DFT results

compound  space group  system  measured  functional  result
CaFeS2O8  C2/m  -  -  LAK  largest spin moment on one atom 3.699 μB
Tl2MnSiS4  No. 121  on the lattice of Tl2MnSiSe4  -  DFT (r2SCAN)  largest spin moment on one atom 4.457 μB
Fe2P2O7  C2/m  -  -  hybrid DFT (HSE06)  largest spin moment on one atom 3.731 μB
trirutile-type nickel tantalate  -  -  ordered moment = 1.6 μB (for Ni, 1.5 K, neutron powder diffraction)  DFT (PBEsol)  largest spin moment on one atom 1.538 μB; median energy of the optical transitions 5.474 eV